First-principles data

crystal  symmetry  case  method  remark  result  measured
HfMnSb2  P-3m1, trigonal  -  r²SCAN  -  quadrupole coupling size (Mn) 24.1 MHz; highest NQR line (Mn) 7.24 MHz; field gradient Vzz (Sb) 2.71 ×10²¹ V/m²; field gradient's asymmetry (Sb) 0.00; quadrupole coupling size (Sb) 35.6 MHz; highest NQR line (Sb) 10.7 MHz  -
Ti3VMo  C2/m  -  r²SCAN  -  mean Bader charge (Ti) 0.70 e; mean Bader charge (V) -0.31 e; mean Bader charge (Mo) -1.79 e  -
K2TiPoS2  Cmcm  -  r²SCAN+rVV10  -  mean Bader charge (K) 0.81 e; mean Bader charge (Ti) 1.72 e; mean Bader charge (Po) -1.01 e; mean Bader charge (S) -1.17 e  -
Mg2NbN3  C2/c, monoclinic  H interstitial  DD-RSH-CAM  -  transition level above valence band (+1/-1) 2.35 eV; transition level below conduction band (+1/-1) 0.44 eV  -
Ti5Rh4Pd  Pmmm, orthorhombic  -  r²SCAN  -  density 8.43 g/cm³  -
SrFe2Ga3  Cmcm, orthorhombic  -  r²SCAN  -  energy of formation -0.3 eV per atom  -
Ba2Au3Ga  Pmm2, orthorhombic  -  MACE-MPA-0 (machine-learned potential)  without LO-TO splitting  top optical phonon 150 cm⁻¹  -
ordered Ir3Si0.5Ge0.5  I-42m, tetragonal  -  r²SCAN  -  calculated band gap 0.0 eV  -
trigonal BaSi2  P-3m1  -0.75% biaxial strain in the (0001) plane  r²SCAN  -  volume 25 Å³ per atom  unstrained BaSi2 (P-3m1): volume = 25.20 Å³/atom (diffraction)
ZnGaAlTe2Se2  C2, monoclinic  -  r²SCAN+rVV10  -  energy above hull 49 meV/atom; cohesive energy 3.36 eV/atom; density 5.04 g/cm³; formation energy with spin-orbit coupling -0.657 eV/atom  -
C5H4N2O7U  P21/c  -  r²SCAN+rVV10  -  bulk modulus 34 GPa  -
Nb2MoReSe8  P3m1  -3% biaxial strain in the (0001) plane  r²SCAN  -  density of states within about 0.4 eV of the Fermi level 0.551 states/eV per atom  -